First-principles data

Compound, Symmetry, Method, Remark, E_f [eV per atom], experimental value
EuLuF₅, C2/c, DFT (r2SCAN), -, -4.28, -
Rb₂GeBr₄, Pnma, DFT (r2SCAN), -, -1.41, -
hexagonal MgB₂, -, r2SCAN+rVV10, -, -0.19, formation enthalpy -13.3 kcal/mol (298 K)
La₃CAs, Pm3̄m, r2SCAN+D3(BJ), doubtful: it includes the strain energy of another functional's geometry, -0.66, -
BaIn5, Cmmm, DFT (r2SCAN), -, -0.28, -
Ba₇Mn₄O₁₅, P2₁/c, r2SCAN+U, -, -2.65, -
CdRhNiIn, F-43m, DFT (PBEsol), -, -0.17, -
VAt₂Cl, Cmcm, r2SCAN+rVV10, -, -0.85, -
Zr₂NiAs₄, P4̄m2, DFT (PBEsol), -, -0.86, -
CaIrGa₄, Cmcm, DFT (r2SCAN), -, -0.52, -
BiAlS₃, P2₁/m, PET-OMAD-S (machine-learned potential), -, -0.73, -
BaPb, P6₃/mmc, SCAN, doubtful: it includes the strain energy of another functional's geometry, -0.64, BaPb (Cmcm): formation enthalpy -150 kJ/mol
Re₄Si₇, Cm, r2SCAN0, -, -0.60, -
CuInSn, R3m, DFT (PBEsol), -, 0.12, -
La₃LuCu₄Sn₂, Amm2, DFT (PBEsol), -, -0.42, -
orthorhombic Ag₂CrO₄, -, RPBE, it relaxed far from the starting structure, -1.03, "formation enthalpy -731.5 kJ/mol (298 K, Barin's thermochemical tables)"